First-principles data

crystal; symmetry; case; functional; remark; result; lab value
ZrWN; P3m1, No. 156; -; PBEsol; doubtful; "resistivity from phonons at 300 K (in the basal plane) 20.71 μΩ cm; resistivity from phonons at 300 K (along c) 15.84 μΩ cm; electron-phonon coupling constant λ 0.420; electrons' mean free path at 300 K 7.312 nm"; -
AlB2-type scandium diboride; -; -; r²SCAN; -; "resistivity from phonons at 300 K (in the basal plane) 8.464 μΩ cm; resistivity from phonons at 300 K (along c) 9.411 μΩ cm; electron-phonon coupling constant λ 0.319; electrons' mean free path at 300 K 13.44 nm"; resistivity 55 μΩ cm
WMo3; P4/mmm; -; PBEsol; -; "resistivity from phonons at 300 K (in the basal plane) 6.044 μΩ cm; resistivity from phonons at 300 K (along c) 6.503 μΩ cm; electron-phonon coupling constant λ 0.382; electrons' mean free path at 300 K 12.37 nm"; -
B2 LuAu; -; +3% isotropic strain within the (001) plane; r²SCAN; -; "resistivity from phonons at 300 K (in the basal plane) 20.30 μΩ cm; resistivity from phonons at 300 K (along c) 20.98 μΩ cm; electron-phonon coupling constant λ 0.543; electrons' mean free path at 300 K 5.698 nm"; -
WMoN; R3m, No. 160; -; r²SCAN; -; "resistivity from phonons at 300 K (in the basal plane) 31.10 μΩ cm; resistivity from phonons at 300 K (along c) 46.03 μΩ cm; electron-phonon coupling constant λ 0.668; electrons' mean free path at 300 K 3.503 nm"; -
rocksalt titanium monocarbide; Fm-3m, No. 225; -0.5% axial strain in the [111] direction; r²SCAN; -; "resistivity from phonons at 300 K (in the basal plane) 11.79 μΩ cm; resistivity from phonons at 300 K (along c) 11.42 μΩ cm; electron-phonon coupling constant λ 0.205; electrons' mean free path at 300 K 23.27 nm"; "unstrained TiC (cubic (A1), Fm-3m): resistivity 68 μΩ cm; unstrained TiC (face-centred cubic, Fm-3m): resistivity 68 μΩ cm (298 K)"
Nb2AlC MAX phase; P63/mmc; -; PBEsol; -; "resistivity from phonons at 300 K (in the basal plane) 12.00 μΩ cm; resistivity from phonons at 300 K (along c) 56.28 μΩ cm; electron-phonon coupling constant λ 0.358; electrons' mean free path at 300 K 8.890 nm"; resistivity 39 μΩ cm (211 MAX phase, 300 K)
Zr2RuN; P63/mmc, No. 194; fixed Zr2RuC cell; PBEsol; -; "resistivity from phonons at 300 K (in the basal plane) 41.31 μΩ cm; resistivity from phonons at 300 K (along c) 60.94 μΩ cm; electron-phonon coupling constant λ 0.612; electrons' mean free path at 300 K 6.939 nm"; -
Nb2CAs MAX phase; -; -; PBEsol; -; "resistivity from phonons at 300 K (in the basal plane) 18.95 μΩ cm; resistivity from phonons at 300 K (along c) 14.28 μΩ cm; electron-phonon coupling constant λ 0.422; electrons' mean free path at 300 K 7.616 nm"; resistivity 130 μΩ cm (211 MAX phase, 300 K)
AlB2; P6/mmm; -; PBEsol; -; "resistivity from phonons at 300 K (in the basal plane) 3.841 μΩ cm; resistivity from phonons at 300 K (along c) 3.339 μΩ cm; electron-phonon coupling constant λ 0.430; electrons' mean free path at 300 K 28.77 nm"; -
AlTiC2; R-3m; -; r²SCAN; -; "resistivity from phonons at 300 K (in the basal plane) 12.23 μΩ cm; resistivity from phonons at 300 K (along c) 22.70 μΩ cm; electron-phonon coupling constant λ 0.514; electrons' mean free path at 300 K 6.952 nm"; -
Li2F; P-3m1, No. 164; -; PBEsol; -; "resistivity from phonons at 300 K (in the basal plane) 6.141 μΩ cm; electrons' mean free path at 300 K 23.01 nm"; -
L12 Ni3Ge; Pm-3m; +2.4% uniaxial strain along [111], other dimensions held; PBEsol; doubtful; "resistivity from phonons at 300 K (in the basal plane) 39.48 μΩ cm; resistivity from phonons at 300 K (along c) 42.25 μΩ cm; electron-phonon coupling constant λ 0.107; electrons' mean free path at 300 K 11.82 nm"; -
Ni3CuIn2; P-6m2, No. 187; fixed Ni3AgIn2 cell; PBEsol; -; "resistivity from phonons at 300 K (in the basal plane) 20.54 μΩ cm; resistivity from phonons at 300 K (along c) 9.617 μΩ cm; electron-phonon coupling constant λ 0.221; electrons' mean free path at 300 K 10.19 nm"; -
Hf2TiC3; P-3m1, No. 164; fixed Ta2TiC3 cell; PBEsol; -; "resistivity from phonons at 300 K (in the basal plane) 10.95 μΩ cm; resistivity from phonons at 300 K (along c) 9.735 μΩ cm; electron-phonon coupling constant λ 0.160; electrons' mean free path at 300 K 28.53 nm"; -
hcp zinc metal; P63/mmc, No. 194; -; PBEsol; -; "resistivity from phonons at 300 K (in the basal plane) 5.200 μΩ cm; resistivity from phonons at 300 K (along c) 5.812 μΩ cm; electron-phonon coupling constant λ 0.390; electrons' mean free path at 300 K 18.43 nm"; resistivity 5.9 μΩ cm (hexagonal, single crystal, in the basal plane, 298 K), resistivity 6.06 μΩ cm (hcp, single crystal, along c, 293 K), electron–phonon coupling constant 0.38 (hcp)
hcp Re; P63/mmc; at 5 GPa; r²SCAN; -; "resistivity from phonons at 300 K (in the basal plane) 15.74 μΩ cm; resistivity from phonons at 300 K (along c) 11.27 μΩ cm; electron-phonon coupling constant λ 0.791; electrons' mean free path at 300 K 5.184 nm"; "Re (P63/mmc) at ambient pressure: resistivity 17.5 μΩ cm (single crystal, in the basal plane, 275 K), electron–phonon coupling constant 0.46 (by McMillan's formula, McMillan formula from Tc and Debye temperature); Re (hcp, P63/mmc) at ambient pressure: resistivity 17.63 μΩ cm (single crystal, along c, 300 K)"
epsilon-titanium dihydride; -; at a pressure of 2.5 GPa; PBEsol; -; "resistivity from phonons at 300 K (in the basal plane) 22.32 μΩ cm; resistivity from phonons at 300 K (along c) 20.46 μΩ cm; electron-phonon coupling constant λ 0.239; electrons' mean free path at 300 K 8.010 nm"; TiH2 (Fm-3m) at ambient pressure: resistivity 71 μΩ cm (polycrystal, 298 K, AC impedance at 10 Hz)
LaRu2Si2; I4/mmm, No. 139; -; PBEsol; -; "resistivity from phonons at 300 K (in the basal plane) 24.54 μΩ cm; resistivity from phonons at 300 K (along c) 8.829 μΩ cm; electron-phonon coupling constant λ 0.246; electrons' mean free path at 300 K 10.45 nm"; -
Ti2AlN; P63/mmc, No. 194; -; PBEsol; -; "resistivity from phonons at 300 K (in the basal plane) 16.52 μΩ cm; resistivity from phonons at 300 K (along c) 22.41 μΩ cm; electron-phonon coupling constant λ 0.265; electrons' mean free path at 300 K 8.695 nm"; resistivity 34.3 μΩ cm (211 MAX phase, 300 K, sample b, residual resistivity ratio 2.8)
ditantalum silicide (Ta2Si); I4/mcm, No. 140; -; PBEsol; -; "resistivity from phonons at 300 K (in the basal plane) 45.14 μΩ cm; resistivity from phonons at 300 K (along c) 27.31 μΩ cm; electron-phonon coupling constant λ 0.370; electrons' mean free path at 300 K 5.305 nm"; resistivity 124 μΩ cm (293 K), resistivity 124 μΩ cm (C16)
tantalum metal (Ta); Im-3m, No. 229; +0.5% isotropic strain within the (001) plane; r²SCAN; -; "resistivity from phonons at 300 K (in the basal plane) 14.70 μΩ cm; resistivity from phonons at 300 K (along c) 14.37 μΩ cm; electron-phonon coupling constant λ 1.030; electrons' mean free path at 300 K 3.319 nm"; "unstrained Ta (Im-3m): electron–phonon coupling constant 0.7 (empirical, from tunnelling and Tc data); unstrained Ta (bcc, Im-3m): resistivity 12.5 μΩ cm (298 K), resistivity 12.4 μΩ cm (293 K)"
purple plague (AuAl2); Fm-3m, No. 225; -1% isotropic strain within the (001) plane; r²SCAN; -; "resistivity from phonons at 300 K (in the basal plane) 6.001 μΩ cm; resistivity from phonons at 300 K (along c) 5.844 μΩ cm; electron-phonon coupling constant λ 0.347; electrons' mean free path at 300 K 18.51 nm"; unstrained AuAl2 (face-centred cubic, Fm-3m): resistivity 7.9 μΩ cm
rutile ruthenium oxide; -; -; PBEsol; -; "resistivity from phonons at 300 K (in the basal plane) 39.16 μΩ cm; resistivity from phonons at 300 K (along c) 40.53 μΩ cm; electron-phonon coupling constant λ 0.928; electrons' mean free path at 300 K 4.366 nm"; resistivity 35.2 μΩ cm (rutile, 300 K), resistivity 36 μΩ cm (along c, 295 K, AC four-probe)
cubic zirconium monocarbide; -; +2.25% isotropic strain within the (001) plane; r²SCAN; -; "resistivity from phonons at 300 K (in the basal plane) 22.87 μΩ cm; resistivity from phonons at 300 K (along c) 20.36 μΩ cm; electron-phonon coupling constant λ 0.225; electrons' mean free path at 300 K 17.32 nm"; "unstrained ZrC (Fm-3m): resistivity 68 μΩ cm; unstrained ZrC (fcc, Fm-3m): resistivity 63.4 μΩ cm"
TaWMoAs3; P3m1; on the lattice of TaWMoP3; PBEsol; -; "resistivity from phonons at 300 K (in the basal plane) 18.85 μΩ cm; resistivity from phonons at 300 K (along c) 12.55 μΩ cm; electron-phonon coupling constant λ 0.285; electrons' mean free path at 300 K 8.463 nm"; -
Zr2CN; P-3m1, No. 164; -; r²SCAN; -; "resistivity from phonons at 300 K (in the basal plane) 40.21 μΩ cm; resistivity from phonons at 300 K (along c) 20.82 μΩ cm; electron-phonon coupling constant λ 0.563; electrons' mean free path at 300 K 5.310 nm"; -
rocksalt lanthanum monosulphide; Fm-3m, No. 225; +2% isotropic strain within the (001) plane; PBEsol; -; "resistivity from phonons at 300 K (in the basal plane) 16.94 μΩ cm; resistivity from phonons at 300 K (along c) 14.29 μΩ cm; electron-phonon coupling constant λ 0.382; electrons' mean free path at 300 K 7.464 nm"; unstrained LaS (NaCl type, Fm-3m): resistivity 30 μΩ cm
Cu3Sn; P63/mmc, No. 194; -; PBEsol; -; "resistivity from phonons at 300 K (in the basal plane) 7.218 μΩ cm; resistivity from phonons at 300 K (along c) 6.075 μΩ cm; electron-phonon coupling constant λ 0.288; electrons' mean free path at 300 K 15.00 nm"; Cu3Sn (phase not stated): resistivity 8.93 μΩ cm (298 K), resistivity 8.9 μΩ cm
HfTaN2; P-3m1, No. 164; -; PBEsol; doubtful; "resistivity from phonons at 300 K (in the basal plane) 18.45 μΩ cm; resistivity from phonons at 300 K (along c) 40.91 μΩ cm; electron-phonon coupling constant λ 0.634; electrons' mean free path at 300 K 5.417 nm"; -
hexagonal rhenium diboride; -; -; r²SCAN; -; "resistivity from phonons at 300 K (in the basal plane) 12.69 μΩ cm; resistivity from phonons at 300 K (along c) 2.981 μΩ cm; electron-phonon coupling constant λ 0.230; electrons' mean free path at 300 K 17.68 nm"; -
NbRuPtIr; P4mm, No. 99; -; r²SCAN; -; "resistivity from phonons at 300 K (in the basal plane) 12.99 μΩ cm; resistivity from phonons at 300 K (along c) 42.59 μΩ cm; electron-phonon coupling constant λ 0.427; electrons' mean free path at 300 K 7.297 nm"; -